Computed values

formula, symmetry, system, method, remark, calculated band gap E_g [eV], expt.
LaZnPO, #129, -, HSE06, -, 1.43, band gap = 1.5 eV (approximate)
NaTmF₄, #63, -, HSE06, 4f levels left out, 9.38, -
YbSb₂O₄Cl, #123, -, r2SCAN, -, 0.18, -
Pb₂OF₂, #132, -, HSE06, -, 3.72, -
Li2SnSi, P63/mmc, at 2 GPa, rSCAN, -, 0.00, -
NaYW₂O₈, #82, -, HSE06, -, 5.42, -
ZnV₂O₆ (zinc metavanadate), #12, -, PBE, -, 2.41, "ZnV2O6 (C2): optical gap = 2.09 eV (from a Tauc plot for an indirect gap, at an unstated temperature, by diffuse reflectance, on a powder)"
InBNSb, #156, -1.2% (0001) biaxial strain, r2SCAN+SOC, -, 0.00, -